Crystal & Space group & System & Theory & Remark & Result & experimental value \\
\hline
delta-AuSn & P63/mmc, no. 194 & +1.2% equibiaxial strain in (0001) & PET-OMat-S (machine-learned potential) & without LO-TO splitting & highest zone-center phonon frequency 160 cm-1 & - \\
sulvanite-type Cu3TaSe4 & - & - & r2SCAN & - & r2SCAN gap without the coupling 1.78 eV & band gap = 2.43 eV (powder, optical absorption) \\